Computed values

## wurtzite BAs [P63mc]
r²SCAN results
calculated least direct gap: 2.43 eV
experimental value: BAs (F-43m): smallest direct gap = 4.12 eV (298 K, ellipsometry)

## orthorhombic PuAg₂SrF₈ [#47]
HSE results
calculated least direct gap: 2.33 eV

## Tl2SeO4 [Pnma]
HSE06, corrected for spin-orbit coupling results
remark: it relaxed far from the starting structure
calculated least direct gap: 4.63 eV

## rhombohedral PaAc₂TlS₆ [#146]
r²SCAN+rVV10 results
calculated least direct gap: 1.59 eV
calculated band gap with spin-orbit coupling: 1.37 eV

## ferroelectric NbLiO₃ [#161]
HSE results
calculated least direct gap: 5.10 eV
experimental value: smallest direct gap = 4.3 eV (single crystal, 298 K, direct transition)

## triclinic C₁₂H₁₄ClNO₂S [#2]
HSE results
calculated least direct gap: 4.11 eV
calculated band gap with spin-orbit coupling: 4.02 eV

## SiAs [Cmc21]
HSE results
calculated least direct gap: 1.96 eV
calculated band gap with spin-orbit coupling: 1.85 eV
experimental value: SiAs (C2/m): band gap = 1.45 eV (powder, diffuse reflectance)

## hexagonal RbScSe₂O₆ [#186]
B3LYP results
calculated least direct gap: 6.21 eV
experimental value: optical gap = 4.9 eV (298 K, UV-vis diffuse reflectance)